Entropy at 300 K: calculated and measured

diamond-cubic Ge (Fd-3m). In the lab it is 31 J/(mol K) (standard entropy, cubic), 31.09 J/(mol K) (standard entropy, 298.15 K, evaluated compilation), 31.08 J/(mol K) (standard entropy, diamond, 298 K) and 31.1 J/(mol K) (standard entropy, 298.15 K, evaluated compilation). Calculations give 32.41 J/(K mol Ge) with DFT-PBEsol, 33.06 J/(K mol Ge) with DFT-PBE and 31.2 J/(K mol Ge) with DFT-r2SCAN.

defect chalcopyrite CdGa2S4 (I-4). Measurements give 226.1 J/(mol K) (standard entropy, 298 K, heat capacity integration). Calculations give 215.1 J/(K mol CdGa2S4) with PET-OMAD-S (machine-learned potential) and 213.4 J/(K mol CdGa2S4) with DFT-PBEsol.

CaB6 (Pm-3m). In the lab it is 18.47 cal/(mol K) (standard entropy, 298 K). Calculations give 91.07 J/(K mol CaB6) with PET-OMAD-S (machine-learned potential), 83.93 J/(K mol CaB6) with DFT-PBE and 84.07 J/(K mol CaB6) with DFT-PBEsol.

Pd (Fm-3m). Measurements give 8.9 cal/(mol K) (standard entropy, 298 K) and 37 J/(mol K) (standard entropy). Calculations give 37.44 J/(K mol Pd) with DFT-r2SCAN, 35.88 J/(K mol Pd) with DFT-PBEsol and 37.93 J/(K mol Pd) with DFT-PBE.

AlB2-type NbB2 (P6/mmm). Measurements give 38.1 J/(mol K) (standard entropy, 298.15 K, low-temperature heat capacity) and 37.7 J/(mol K) (standard entropy, 298 K). Calculations give 38.34 J/(K mol NbB2) with DFT (LDA), 39.09 J/(K mol NbB2) with DFT-PBEsol and 40.71 J/(K mol NbB2) with PET-OMAD-S (machine-learned potential).

hexagonal Na3Sb. Measurements give 176.2 J/(mol K) (standard entropy, 298 K). Calculations give 169.9 J/(K mol Na3Sb) with PET-OMAD-S (machine-learned potential) and 170.4 J/(K mol Na3Sb) with DFT-PBEsol.

rutile OsO2. Experiment gives 49.8 J/(mol K) (standard entropy, 298.15 K). Calculations give 52.14 J/(K mol OsO2) with DFT-PBEsol and 52.68 J/(K mol OsO2) with PET-OMAD-S (machine-learned potential).

fcc Pt. In the lab it is 41.8 J/(mol K) (standard entropy, fcc, 298 K), 41.6 J/(mol K) (standard entropy, 298.15 K, evaluated compilation) and 10 cal/(mol K) (standard entropy, fcc). Calculations give 42.68 J/(K mol Pt) with DFT-PBE, 40.69 J/(K mol Pt) with DFT-PBEsol and 41.93 J/(K mol Pt) with DFT-r2SCAN.

hcp Ru (P63/mmc). In the lab it is 28.5 J/(mol K) (standard entropy, 298.15 K, evaluated compilation), 29 J/(mol K) (standard entropy, 298 K), 28.9 J/(mol K) (standard entropy, hcp, 298 K) and 6.839 cal/(mol K) (standard entropy, 298.15 K). Calculations give 27.21 J/(K mol Ru) with DFT (LDA), 28.01 J/(K mol Ru) with DFT-r2SCAN and 27.45 J/(K mol Ru) with DFT-PBEsol.

tetragonal LaC2. Measurements give 17 cal/(mol K) (standard entropy, 298 K) and 73 J/(mol K) (standard entropy, tetragonal). Calculations give 71.34 J/(K mol LaC2) with DFT-PBEsol.

scheelite-type SrMoO4. Experiment gives 136.6 J/(mol K) (standard entropy, 298.15 K, low-temperature calorimetry). Calculations give 138.1 J/(K mol SrMoO4) with PET-OMAD-S (machine-learned potential), 136 J/(K mol SrMoO4) with DFT-PBEsol and 132.8 J/(K mol SrMoO4) with DFT-r2SCAN.

tetragonal PdO (P42/mmc). In the lab it is 38.94 J/(mol K) (standard entropy, 298 K). Calculations give 42.64 J/(K mol PdO) with DFT-PBE, 40.6 J/(K mol PdO) with DFT-r2SCAN and 40.7 J/(K mol PdO) with DFT-PBEsol.